r2SCAN+rVV10 predicts that WTeSe (C2/m) has an E_exf of 19.9 meV Å⁻², an energy of exfoliation of 69 meV atom⁻¹, an exfoliation energy relative to a lower-energy bulk stacking of 20.9 meV Å⁻², a single-layer electronic density of states at the Fermi energy of 0.23 per eV per atom and a monolayer band overlap of 0.36 eV.

r2SCAN meta-GGA gives Sc5Pd4Si6 (No. 71) an E_form of -0.99 eV/atom.

r2SCAN+rVV10 gives FrGdMnSe3 (No. 63) a theoretical E_g^dir of 2.06 eV and a theoretical E_gap with SO coupling of 2.01 eV.

r2SCAN+rVV10 gives C16H16BrNO4 (Cc) a CBM effective mass of 14.00 mₑ.

r2SCAN meta-GGA gives Co8In (No. 139) a site-resolved magnetic moment (In) of -0.05 Bohr magnetons.

r2SCAN meta-GGA predicts that AlOF (No. 62) has a modulus of rigidity of 65 GPa and a Young modulus of 160 GPa.

r2SCAN meta-GGA predicts that a (001) slab of UTcC2 (No. 62) (top layer C, then U) has a sphere-integrated magnetic moment of the topmost uranium atoms of 1.37 Bohr magnetons.

DFT (PBEsol) predicts that V4GaGe (No. 123) has an electronic density of states near the Fermi level (within about 0.2 eV) of 0.774 states/eV per atom.

DFT (PBEsol) predicts that In2GaP2As (No. 119) ((001)-plane biaxial strain: +3%, cell clamped out of plane) (remark: doubtful: the gap is so narrow that the bands may be crossed or inverted) has a theoretical minimum direct energy gap of 0.092 eV.

r2SCAN+rVV10 gives CrSb2S6 (No. 12) a max. atomic-sphere spin moment m_s of 2.64 Bohr magnetons.

Experiment gives unstrained WP2 (C2/m) a highest zone-centre phonon of 508 cm⁻¹ (single crystal, Raman scattering). PET-MAD-S 1.6 (machine-learned potential) gives WP2 (No. 12) (+1.5% strain applied along the [100] axis) (remark: without LO-TO splitting) an ω_max(Γ) of 420 1/cm.

r2SCAN meta-GGA predicts that the (100) surface of Ba4SrCa4 (I4/mmm) (ending in Ba over 2 Ca) has a mean in-plane tensile surface stress of 0.1 N/m.